Q: What does GW (G₀W₀@PBE) give for antifluorite Rb2S (Fm-3m)?
A: The computed lowest direct bandgap is 4.016 eV.

Task: estimate the HSE06@PBE result for NaCl-type calcium telluride (-2% uniaxial strain along [001]).
Answer: computed lowest direct bandgap 3.474 eV

Q: What does AM05 give for trigonal Mg2BaSb2 (P-3m1) (at 1.5 GPa)?
A: The computed lowest direct bandgap is 1.575 eV.

Q: What does RPBE give for alpha-beryllium oxide?
A: The computed lowest direct bandgap is 7.272 eV.
In experiments on it, the band gap is 10.59 eV (wurtzite).

Q: What does PBE0@PBE give for rock-salt SrSe (Fm-3m)?
A: The computed lowest direct bandgap is 4.442 eV.
Measurements on it find a smallest direct gap of 4.47 eV (NaCl structure, 2 K, at X).

Task: estimate the DFT (LDA) result for a free-standing 2D crystal of PbSrPI.
Answer: computed lowest direct bandgap 1.231 eV

Task: estimate the DFT (LDA) result for cubic ZnO (zinc oxide) (F-43m).
Answer: computed lowest direct bandgap 0.638 eV
As measured, it has a band gap of 3.27 eV (zinc blende).

Task: estimate the HSE06@PBE result for trigonal ordered HfS1.2Se0.8 (P3m1) (+2% biaxial strain in the (0001) plane).
Answer: computed lowest direct bandgap 2.030 eV

Q: What does DFT (r2SCAN) give for GeSiO4 (Cmmm) (+3% uniaxial strain along [100], other dimensions held)?
A: The computed lowest direct bandgap is 3.669 eV.

Q: What does HSE06@PBE give for cubic K2Se (potassium selenide) (Fm-3m) (on the lattice of K2S)?
A: The computed lowest direct bandgap is 3.579 eV.

Task: estimate the HSE06@PBE result for trigonal ordered In0.5Ga0.5N (P3m1).
Answer: computed lowest direct bandgap 1.258 eV
As measured, In0.5Ga0.5N (alloy, wurtzite, P63mc) has a band gap of 1.75 eV (film, 295 K, optical absorption).

Q: What does hybrid DFT (HSE06) give for cubic ordered Si0.625Ge0.375 (P-43m) (at 1 GPa)?
A: The computed lowest direct bandgap is 1.022 eV.

Task: estimate the GW (G₀W₀@PBE) result for ferroelectric orthorhombic zirconia (-3% biaxial strain in the (001) plane, other dimensions held).
Answer: computed lowest direct bandgap 5.423 eV
Measurements on unstrained ZrO2 (monoclinic, P21/c) find a smallest direct gap of 5.3 eV (electron energy loss spectroscopy).

Task: estimate the GW (G₀W₀@PBE) result for zinc-blende beryllium telluride (+0.75% biaxial strain in the (001) plane).
Answer: computed lowest direct bandgap 4.572 eV
Measurements on unstrained BeTe (F-43m) find a smallest direct gap of 4.1 eV (298 K).

Q: What does r2SCAN+D3(BJ) give for trigonal Mg3Sb2 (magnesium antimonide) (P-3m1)?
A: The computed lowest direct bandgap is 1.716 eV.

Q: What does PBE0@PBE give for B1 sodium chloride?
A: The computed lowest direct bandgap is 7.257 eV.
Experimentally, NaCl (Fm-3m) has a band gap of 8.8 eV (cubic).

Q: What does hybrid DFT (HSE06) give for the (110) B3 titanium carbide surface (6.7 Å film)?
A: The computed lowest direct bandgap is 1.233 eV.

Task: estimate the PBE0@PBE result for GeSiC2 (R3m) (+3% biaxial strain in the (0001) plane).
Answer: computed lowest direct bandgap 3.336 eV

Q: What does DFT-PBEsol give for rhombohedral ordered Cd0.5Mg0.5S (R3m)?
A: The computed lowest direct bandgap is 1.822 eV.

Task: estimate the DFT-PBEsol result for orthorhombic CsO (cesium peroxide) (Immm) (+2.4% biaxial strain in the (001) plane).
Answer: computed lowest direct bandgap 1.691 eV

Task: estimate the DFT (r2SCAN) result for tetragonal In2Te5 (diindium pentatelluride) (I4/m).
Answer: computed lowest direct bandgap 1.115 eV

Q: What does GW (G₀W₀@LDA) give for cubic cadmium telluride (-1.2% biaxial strain in the (001) plane)?
A: The computed lowest direct bandgap is 1.149 eV.
As measured, unstrained CdTe (zinc blende, F-43m) has a band gap of 1.5 eV.

Task: estimate the DFT-PBE result for α-gallium nitride (-2.25% biaxial strain in the (0001) plane, other dimensions held).
Answer: computed lowest direct bandgap 2.154 eV
Experimentally, unstrained GaN (wurtzite, P63mc) has a band gap of 3.44 eV (300 K).

Task: estimate the hybrid DFT (HSE06) result for delta-HAlO2 (Pmn21).
Answer: computed lowest direct bandgap 8.023 eV